1. orthorhombic silicon carbide (Imm2, #44), at a pressure of 16 GPa: r2SCAN meta-GGA volume 10.5 Å3/atom [measured: SiC (R3m) at ambient pressure: volume = 10.33 Å³/atom (diffraction)]
2. Hf2Co12Si7 (P-6): r2SCAN meta-GGA volume 11.8 Å3/atom
3. Cu2CdSiS4 (Pmn21): r2SCAN meta-GGA volume 19.1 Å3/atom [measured: volume = 19.24 Å³/atom (diffraction)]
4. zinc-blende BeS (F-43m): SevenNet-0+D3(BJ) (machine-learned potential) volume 14.0 Å3/atom
5. tetragonal TaRh2Zn intermetallic (P4/mmm, #123): vdW-DF2 volume 16.2 Å3/atom
6. orthorhombic Ca3Pt2Bi3 intermetallic (Cmcm, #63): r2SCAN+rVV10 volume 25.8 Å3/atom
7. tetragonal NbCO4 (P42/mnm, #136): r2SCAN+rVV10 volume 13.3 Å3/atom
8. hematophanite (Fe3Pb4O8Cl), at a pressure of 6 GPa: DFT (PBEsol) (remark: doubtful) volume 13.2 Å3/atom [measured: Fe3Pb4O8Cl (P4mm) at ambient pressure: volume = 14.70 Å³/atom (diffraction)]
9. GdPSe3S (P-1): r2SCAN+rVV10 volume 26.1 Å3/atom
10. Mg2Cd3S3Se2 (R3m), -3% biaxial strain in the (0001) plane: HSE06 hybrid DFT volume 24.8 Å3/atom
11. ZnGe0.643Si0.357As2 (I-42d), random alloy: r2SCAN meta-GGA volume 22.1 Å3/atom
12. trigonal Ti5Mo4 intermetallic (P-3m1, #164), ε_biax = +2.4% in the (10-10) plane: r2SCAN meta-GGA volume 16.3 Å3/atom
13. Li10Se4S (R-3m): r2SCAN meta-GGA volume 17.4 Å3/atom
14. monoclinic iron aluminum germanide (FeAl2Ge) (P2/m, #10): r2SCAN meta-GGA volume 15.4 Å3/atom
15. rhombohedral CuLuOS (R-3m, #166): MACE-MPA-0 (machine-learned potential) volume 14.7 Å3/atom
16. tetragonal Hg4Cu intermetallic (I4/mmm, #139): optB88-vdW (remark: doubtful: it relaxed to a cell whose proportions differ from the given one's by over 8%) volume 20.7 Å3/atom
17. rhombohedral scandium indium aluminum nitride (Sc2InAlN4) (R-3m, #166): DFT (PBEsol) volume 10.8 Å3/atom
18. monoclinic GaIn2Bi2SbSe9 (Cm, #8): r2SCAN+D3(BJ) volume 26.5 Å3/atom
19. tetragonal sodium europium copper fluoride (NaEuCu2F8) (I422, #97): r2SCAN+U volume 12.5 Å3/atom
20. rhombohedral Al5As2Sb3 (R3m, #160): r2SCAN meta-GGA volume 26.8 Å3/atom
21. monoclinic ZrTi2Ta6 intermetallic (C2/m, #12): HSE06 hybrid DFT volume 18.4 Å3/atom
22. VTa2NbC4 (R3m): PET-MAD-S 1.6 (machine-learned potential) volume 10.6 Å3/atom
23. hexagonal scandium nickel aluminum germanide (Sc3NiAl3Ge2) (P-62m, #189): r2SCAN meta-GGA volume 16.8 Å3/atom
24. NaAuGa3 (I4mm): r2SCAN meta-GGA volume 19.7 Å3/atom
25. orthorhombic Ca2MgZn2 intermetallic (Cmmm, #65): r2SCAN meta-GGA volume 25.5 Å3/atom
26. hexagonal vanadium arsenide (P63/mmc, #194): r2SCAN+rVV10 volume 16.5 Å3/atom
27. monoclinic CrPt4Ga2 intermetallic (P2/m, #10): r2SCAN meta-GGA volume 14.8 Å3/atom
28. orthorhombic Sc3Hf2In3 intermetallic (Immm, #71): r2SCAN meta-GGA volume 22.4 Å3/atom
29. monoclinic manganese germanide (Mn5Ge2) (C2/c, #15): DFT (PBEsol) (remark: doubtful) volume 11.7 Å3/atom
30. tetragonal Hf5Hg intermetallic (P4/mmm, #123): TM volume 21.4 Å3/atom
31. monoclinic Sb2O13Se4 (Pc, #7): r2SCAN meta-GGA volume 14.1 Å3/atom
32. orthorhombic silver indium aluminum selenide (Ag3InAl2Se6) (I212121, #24): MACE-MPA-0 (machine-learned potential) volume 26.6 Å3/atom